| Formula | Symmetry | System | Method | Sommerfeld coefficient γ [mJ/(mol K²)] | experiment |
|---|---|---|---|---|---|
| Zr-Mn-Ir compound ZrMnIr | Imma | - | PBEsol+DMFT | 24.975 | - |
| Ta-Ti-Ru compound TaTi2Ru3 | P4/mmm | - | PBEsol+DMFT | 8.352 | - |
| WNbC2 | Amm2 | on the lattice of WMoC2 | PBEsol+DMFT | 6.628 | - |
| Mg-Ti-Pd compound MgTiPd2 | Cmmm | - | PBEsol+DMFT | 12.180 | - |
| Sc3TaCo4 | P4/mmm | - | PBEsol+DMFT | 25.560 | - |
| Ti3CN2 | Cm | - | PBEsol+DMFT | 14.298 | - |
| SrLaVO4 | Cmcm | - | PBEsol+DMFT | 53.172 | - |
| β-MoB | - | -0.8% biaxial strain in the (001) plane | PBEsol+DMFT | 2.228 | unstrained MoB (phase not stated): Sommerfeld coefficient 2.32 mJ/(mol K²) |
| Ta-W-Mo compound Ta3W2Mo | P4/mmm | - | PBEsol+DMFT | 11.016 | - |
| titanium platinum phosphide (TiPt5P) | P4/mmm | - | PBEsol+DMFT | 11.158 | - |
| niobium arsenide (NbAs) | I41md | +5.4% shear strain between [100] and [001] | PBEsol+DMFT | 0.304 | NbAs (I41md): Sommerfeld coefficient 0.09 mJ/(mol K²) (below 7 K, by thermal relaxation calorimetry, on three single crystals together) |
| platinum vanadium sulfide (PtV2S6) | C2/m | -1% uniaxial strain along [010] | PBEsol+DMFT | 4.050 | - |
| iron nickel zinc nitride (Fe2NiZnN) | P4/mmm | - | PBEsol+DMFT | 87.60 | - |
| hcp Ru | P63/mmc | - | PBEsol+DMFT | 2.220 | Sommerfeld coefficient 2.95 mJ/(mol K²) |
| Sc4RuCo | P4/mmm | +1% biaxial strain in the (001) plane | PBEsol+DMFT | 18.558 | - |
| niobium lead arsenide (NbPbAs) | P4/nmm | - | PBEsol+DMFT | 4.866 | - |